{"compound": "antiperovskite GaMn₃C", "space_group": "#221", "method": "optB86b-vdW", "density [g/cm³]": 7.54, "states at Fermi level [per eV per atom]": 0.68}
{"compound": "TaSi", "space_group": "#198", "method": "r²SCAN", "field gradient Vzz (Ta) [×10²¹ V/m²]": 1.13, "field gradient's asymmetry (Ta)": 0.00, "quadrupole coupling size (Ta) [MHz]": 87.0, "highest NQR line (Ta) [MHz]": 18.6, "field gradient Vzz (Si) [×10²¹ V/m²]": -3.19, "field gradient's asymmetry (Si)": 0.00}
{"compound": "MnMgF₆", "space_group": "#225", "system": "parallel (FM) spin order", "method": "GGA-PBEsol", "calculated band gap [eV]": 1.99}
{"compound": "MgLa₂N₂I₂", "space_group": "#139", "method": "r2SCAN+rVV10 shifted to the HSE06 gap", "refractive index at 589 nm (across c)": 2.55, "refractive index at 589 nm (along c)": 2.60}
{"compound": "NiBe₂BaB₂O₆F₂", "space_group": "#147", "method": "PBEsol+U", "largest spin moment on one atom [μB]": 1.820}
{"compound": "Ta5N6", "space_group": "P63/mcm", "method": "r²SCAN", "share of the positive part of the expansion at 300 K that modes with a negative Grüneisen parameter cancel, by r2SCAN [%]": 0.00, "mean linear thermal expansion at 300 K in the full quasi-harmonic approximation by r2SCAN [10⁻⁶/K]": 5.8}
{"compound": "Zr5Ge3", "space_group": "P63/mcm", "method": "r²SCAN", "resistivity times mean free path along worst axis [×10⁻¹⁶ Ω m²]": 31.5}
{"compound": "Ca2Pt3O8", "space_group": "R-3m", "system": "temperature: 300", "method": "r²SCAN", "lattice thermal conductivity along c at 300 K by the Boltzmann equation in r2SCAN [W/(m K)]": 15.84}
{"compound": "YInSc₂N₄", "space_group": "#99", "method": "WC", "remark": "doubtful: it includes the strain energy of another functional's geometry", "formation energy [eV/atom]": -1.40}
{"compound": "ScLaSi", "space_group": "#139", "method": "r²SCAN", "site moments (La) [μB]": 0.25, "site moments (Sc) [μB]": 0.22, "site moments (Si) [μB]": -0.05}
{"compound": "Hf₂ON₂", "space_group": "#1", "system": "Hf interstitial", "method": "r2SCAN with HSE06 band edges", "remark": "further charges may be stable", "emission width at 300 K (hole capture at charge +3) [eV]": 0.48}
{"compound": "Mg2AuZn3", "space_group": "R-3m", "method": "r²SCAN", "calculated band gap [eV]": 0.00}
{"compound": "In₁₂Ag₇Ca₂", "space_group": "#174", "method": "r²SCAN", "states at the Fermi level [per eV per atom]": 0.36}
{"compound": "RhMn₃", "space_group": "#221", "system": "biaxially strained by +2.25% in the (001) plane, cell otherwise fixed", "method": "MACE-MPA-0 (machine-learned potential)", "lowest optical phonon at the zone centre (negative if imaginary) [cm⁻¹]": 117.2}
{"compound": "C₁₂H₁₄CuO₇P₂", "space_group": "#15", "method": "r2SCAN+rVV10 shifted to the HSE06 gap", "refractive index at long wavelengths": 1.67, "electronic permittivity": 2.80, "refractive index at 589 nm": 1.70, "birefringence at long wavelengths": 0.177, "birefringence at 589 nm": 0.192, "Abbe number": 40}
{"compound": "Co₃Te₄", "space_group": "#227", "method": "HSE", "calculated band gap [eV]": 0.52}
{"compound": "YVO₄ (yttrium vanadate)", "space_group": "#125", "method": "r²SCAN", "volume [Å³/atom]": 11.7, "measured": "YVO4 (I41/amd): volume 13.28 Å³/atom (diffraction)"}
{"compound": "TiAl5Mo3Ni3", "space_group": "Cmm2", "method": "MACE-MPA-0 (machine-learned potential)", "highest zone-centre vibration of the computed cell [cm⁻¹]": 339.9}
{"compound": "TiCrRuGa", "space_group": "F-43m", "method": "r²SCAN", "mean Bader basin volume (Ti) [Å³]": 9.8, "mean Bader basin volume (Cr) [Å³]": 12.5, "mean Bader basin volume (Ru) [Å³]": 20.1, "mean Bader basin volume (Ga) [Å³]": 14.1}
{"compound": "AlAgLa₃", "space_group": "#12", "method": "r²SCAN", "resistivity times mean free path along worst axis [×10⁻¹⁶ Ω m²]": 32.0, "spin polarisation of current [%]": 10}
{"compound": "AlZnTi", "space_group": "#74", "method": "r²SCAN", "mean Bader basin volume (Ti) [Å³]": 13.0, "mean Bader basin volume (Zn) [Å³]": 19.0, "mean Bader basin volume (Al) [Å³]": 13.6}
{"compound": "BaHI(001) on a SnSe(010) [Cmcm] substrate", "method": "r2SCAN+rVV10", "work of separation [J/m²]": 0.25, "shortest distance across [Å]": 3.49, "interface dipole [eV]": -0.08}
{"compound": "ZnSr₂SbP", "space_group": "#36", "method": "HSE06 + spin-orbit coupling", "undoped conductivity over relaxation time (300 K) [×10¹⁸ per Ω m s]": 9.9e-06, "undoped conductivity over relaxation time (600 K) [×10¹⁸ per Ω m s]": 0.011, "undoped conductivity over relaxation time (900 K) [×10¹⁸ per Ω m s]": 0.14}
{"compound": "Sr3ZnIrO6", "space_group": "C2/c", "system": "Ir 4f7/2 core level", "method": "HSE", "binding energy from the valence band top [eV]": 60.21}
{"compound": "maslovite (PtBiTe)", "method": "r2SCAN+rVV10", "elastic constant (C11) [GPa]": 161, "elastic constant (C12) [GPa]": 69.4, "elastic constant (C44) [GPa]": 34.6}
{"compound": "VRhPt2", "space_group": "Ama2", "method": "r²SCAN", "formation energy [eV/atom]": -0.48}
{"compound": "Ti4MoRu3", "space_group": "P4/mmm", "method": "r²SCAN", "electrons per atom (filled shells, Ti 3d)": 2.8, "band centre from the Fermi level (filled shells, Ti 3d) [eV]": -2.22, "electrons per atom (filled shells, Mo 4d)": 5.5, "band centre from the Fermi level (filled shells, Mo 4d) [eV]": -1.88, "electrons per atom (filled shells, Ru 4d)": 7.4, "band centre from the Fermi level (filled shells, Ru 4d) [eV]": -2.75}
{"compound": "Al₁₀Fe₂Y", "space_group": "#63", "method": "DFT-LDA", "shear modulus [GPa]": 75, "Young's modulus [GPa]": 186}
{"compound": "FeZr₆Si₂", "space_group": "#189", "method": "r2SCAN + spin-orbit coupling", "orbital moments (spins along a, Fe) [μB]": 0.031}
{"compound": "Sr4HgSn2", "space_group": "R-3m", "method": "r²SCAN", "mean Bader charge (Sr) [e]": 1.32, "mean Bader charge (Hg) [e]": -0.83, "mean Bader charge (Sn) [e]": -2.23}
{"compound": "C₄H₁₀Cl₄O₂W", "space_group": "#9", "method": "HSE", "calculated least direct gap [eV]": 1.60}
{"compound": "AlGa₂Y₅", "space_group": "#140", "method": "r²SCAN", "mean Bader charge (Y) [e]": 1.37, "mean Bader charge (Ga) [e]": -2.07, "mean Bader charge (Al) [e]": -2.66}